Crystal & Symmetry & Case & Functional & Remark & Calculated energy band gap [eV] & observed \\
\hline
Sr$_{2}$SnPbSi & Pm, monoclinic & same cell size and shape as Sr$_{2}$SnSiGe & PBEsol & - & 0.00 & - \\
CuInTeS & Cc, monoclinic & - & HSE06 & - & 1.09 & - \\
In$_{4}$BAs$_{2}$PSb$_{2}$ & Cm, monoclinic & - & PBEsol & - & 0.00 & - \\
C$_{2}$N$_{4}$O$_{4}$S$_{3}$ & C2/c, monoclinic & - & r²SCAN & - & 2.07 & - \\
V$_{4}$FeZn & P4/mmm, tetragonal & - & r2SCAN-L & - & 0.00 & - \\
double perovskite Sr$_{2}$CeIrO$_{6}$ & - & - & r²SCAN & - & 0.00 & band gap = 0.3 eV (activation fit to high-temperature resistivity) \\
CaB$_{2}$C$_{4}$ & Amm2, orthorhombic & - & HSE06 & - & 0.33 & - \\
ZrNbSb & I4/mmm, tetragonal & - & optB88-vdW & - & 0.00 & - \\
Te3Cl2 & P21/c & - & r2SCAN+rVV10 & - & 1.50 & optical gap = 1.3 eV (powder, diffuse reflectance) \\
Ta$_{2}$PdS$_{6}$ & C2/m, monoclinic & - & HSE06+D3(BJ) & doubtful & 0.38 & Ta2PdS6 (C2/m): band gap = 0.82 eV (nanostructure, 3 layers) \\
Ba3B2N4 & P212121 & - & HSE06 & - & 3.57 & - \\
Te$_{2}$Se & R3m, rhombohedral & under an applied pressure of 1 GPa & M06-SX & - & 0.92 & - \\
Au$_{2}$AgPd$_{7}$Sn$_{2}$ & Cm, monoclinic & - & HSE03+SOC & - & 0.00 & - \\
Ba$_{2}$SnTcO$_{6}$ & P4/mmm, tetragonal & - & HSE06 & - & 1.73 & - \\
RuIr$_{2}$Si$_{2}$ & P$\bar{3}$m1, trigonal & - & LDA (VWN) & - & 0.00 & - \\
PbAt$_{2}$ & - & 2D slab, bilayer, one layer rotated by 180°, At directly above At & HSE06 & - & 2.48 & - \\